DFT results

r2SCAN+U+rVV10 shifted to the HSE06 gap predicts that Fe2CoRbBr8 (space group #1) has a refractive index extrapolated to infinite wavelength of 1.96, a high-frequency dielectric constant of 3.85, an optical constant n at 589 nm of 2.09, a Δn(λ → ∞) of 0.035, a refractive-index anisotropy at 589 nm of 0.065 and a direct absorption onset at α = 1 μm⁻¹ of 1.68 eV.
r2SCAN+U predicts that AuFeO4 (space group #109) has a number of electrons in occupied 3d states per Fe atom of 5.6, a DOS-weighted average of E − E_VBM over occupied Fe 3d states of -5.54 eV, a number of electrons in occupied 5d states per Au atom of 8.2, a DOS-weighted average of E − E_VBM over occupied Au 5d states of -5.66 eV, a number of electrons in occupied 2p states per O atom of 4.9 and a DOS-weighted average of E − E_VBM over occupied O 2p states of -3.05 eV.
r²SCAN gives AlGd3O6 (space group #36) an average Bader charge of Gd of 2.15 e, an average Bader charge of Al of 2.54 e and an average Bader charge of O of -1.50 e.
r²SCAN predicts that LaRhGa4 (space group Pmma) has a number of electrons in occupied 5d states per La atom of 2.2, a mean energy of the filled lanthanum 5d states measured from the Fermi level of -2.96 eV, a number of electrons in occupied 4f states per La atom of 0.2, a mean energy of the filled lanthanum 4f states measured from the Fermi level of -1.80 eV, a number of electrons in occupied 4d states per Rh atom of 8.3 and a mean energy of the filled rhodium 4d states measured from the Fermi level of -3.49 eV.
LDA predicts that barium oxide (BaO) (space group #186) (remark: doubtful: the cell is unstable against strain in DFT) has a second-order elastic constant C11 of 80.10 GPa, a second-order elastic constant C12 of 94.04 GPa, a second-order elastic constant C13 of 25.37 GPa, a second-order elastic constant C33 of 81.48 GPa and a second-order elastic constant C44 of 19.21 GPa.
r2SCAN+rVV10 predicts that IrAg2KBr8 (space group #2) has an electric field gradient Vzz at K of -1.44 ×10²¹ V/m², an EFG asymmetry (K) of 0.90, a magnitude of CQ(K) of 2.10 MHz, a highest pure quadrupole resonance frequency of potassium of 1.19 MHz and an EFG asymmetry (Ag) of 0.93.
r²SCAN predicts that CuRhLaCa (space group #38) has an interband imaginary permittivity ε″ at 3 eV of 13 and an interband imaginary permittivity ε″ at 5 eV of 5.2.
r²SCAN predicts that Tm2BiAuV4O16 (space group P-4m2) (remark: 4f moments left out) has a magnetic moment of 0.00 Bohr magnetons per atom.
r2SCAN shifted to the HSE06 gap gives K2BaAm2O7 (space group I4/mmm) a refractive index extrapolated to infinite wavelength of 2.09, a high-frequency dielectric constant of 4.39, an optical constant n at 589 nm of 2.19, a Δn(λ → ∞) of 0.066, a refractive-index anisotropy at 589 nm of 0.053 and an Abbe number (νd) of 13.
r²SCAN gives KSb2Se4 (space group P-1) a magnetic moment of 0.00 Bohr magnetons per atom.
r²SCAN predicts that AlPtLa4 (space group #11) has a Drude plasma frequency of 2.54 eV, an rms electron group velocity at EF of 2.67 ×10⁵ m/s, an electrical resistivity times electron MFP of 22.0 ×10⁻¹⁶ Ω m², a ħω_p,min of 2.37 eV, a plasma frequency along the direction where it is highest of 2.76 eV and an electrical resistivity times electron mean free path (ρ·λ) for transport along the best axis of 19.5 ×10⁻¹⁶ Ω m².
DD-RSH-CAM with spin-orbit coupling predicts that RaPo (space group #225) has a theoretical band gap of 1.83 eV.
r²SCAN predicts that Sc8Ge3Te4Se (space group #166) has an interband imaginary permittivity ε″ at 3 eV of 10 and an interband imaginary permittivity ε″ at 5 eV of 7.7.
r²SCAN gives VCuZn6 (space group Amm2) a PDOS(EF) of vanadium 3d orbitals per eV per atom of V of 0.93, a PDOS(EF) of copper 3d orbitals per eV per atom of Cu of 0.074 and a PDOS(EF) of zinc 3d orbitals per eV per atom of Zn of 0.007.
DD-r2SCANH predicts that a Pb-for-Na substitution in HgNa2Se2 (space group #139) (1 out of 10) has a theoretical max. energy gap near EF of 1.078 eV, a theoretical energy gap between occupied and unoccupied states of 1.053 eV, a total spin magnetic moment of the cell of 1 μB and a maximum spin magnetic moment on a single atom of 0.193 μB.
r²SCAN predicts that CdNaGe (space group #44) has a lightness in the CIE L*a*b* color space of 76, a CIELAB a* (+ red, − green) of -3, a b* value of -6 and a C* of 7.
r²SCAN gives Co3Fe3Si2 (space group #160) an interband imaginary permittivity ε″ at 3 eV of 13 and an interband imaginary permittivity ε″ at 5 eV of 6.7.
r²SCAN predicts that ScLa3Ge3 (space group #189) has a ΔEf of -0.70 eV atom⁻¹.
HSE06 predicts that the (110) surface plane of AlInCu2S4 (space group #82) (S termination above CuAl, from the bulk band edges) has a VBM depth below vacuum of 6.22 eV.
r²SCAN predicts that La3Y (space group I4/mmm) has an interband imaginary permittivity ε″ at 3 eV of 8.7 and an interband imaginary permittivity ε″ at 5 eV of 2.9.
r2SCAN+U predicts that MnNi2GeO6 (space group #146) has a C15 of -13.6 GPa.
PET-OMAD-S (machine-learned potential) gives the (010) surface of Pd4AuSn (space group C2/m) (7.9 Å film) a surface energy γ of 1.58 J/m^2.
r2SCAN+rVV10 predicts that Au (001)/ZnAl2O4 (001) (spinel structure) has a separation between the metal and substrate slabs of 2.60 Å.
r2SCAN+rVV10 gives AsTeSe (space group C2/m) a number of electrons in occupied 4s states per As atom of 1.9, a DOS-weighted average of E − E_VBM over occupied As 4s states of -10.81 eV, a number of electrons in occupied 4p states per As atom of 2.9, a number of electrons in occupied 5s states per Te atom of 1.9, a DOS-weighted average of E − E_VBM over occupied Te 5s states of -11.50 eV and a number of electrons in occupied 5p states per Te atom of 4.0.
r²SCAN predicts that InAu6 (space group #123) has an interband imaginary permittivity ε″ at 3 eV of 8.0 and an interband imaginary permittivity ε″ at 5 eV of 4.7.
r²SCAN gives In2Pd3As (space group #63) a free-carrier plasma energy without interband screening of 4.46 eV, a lowest of the three principal unscreened plasma energies of 4.25 eV, a first (lowest) plasmon energy of 10.88 eV, a plasmonic figure of merit −ε′/ε″ at 633 nm of 0.50, a solar absorptance αs (opaque) of 36 % and a visible transmittance T_vis at a film thickness of 10 nm of 31 %.
HSE06 predicts that antisite Cd on the Ag sublattice in CdAg4Si2S7 (space group #9) (Wyckoff position 4a (0.07, 0.29, 0.36)) has a transition level ε(+/0) measured from the VBM of 2.34 eV and a transition level ε(+/0) measured down from the CBM of 0.04 eV.
HSE06 gives a chemically disordered alloy of Ta0.25Nb0.75ON (space group #14) a theoretical E_gap with SO coupling of 2.80 eV, a theoretical minimum direct band gap of 2.96 eV and a theoretical bowing parameter b of the energy gap of 0.29 eV.
r2SCAN+rVV10 gives ScBiSe (space group #129) a N(EF) including spin-orbit coupling of 0.48 per eV per atom.
an estimate of Ce³⁺'s light (PBEsol ΔSCF and a learned potential's force constants) predicts that Ga2Sr3N4 (space group #52) has a predicted Stokes shift ΔS of the Ce³⁺ activator of 0.24 eV and an estimated FWHM of each of the two Ce³⁺ emission bands at 300 K of 200 meV.
r2SCAN+rVV10 gives BiSn2In2 (space group #139) a ΔEf of 0.10 eV atom⁻¹.
dielectric-dependent PBE0 gives the a-BO0.6N0.6/GaN heterojunction (remark: a learned potential made the glass) a theoretical insulator bandgap Eg of 6.899 eV.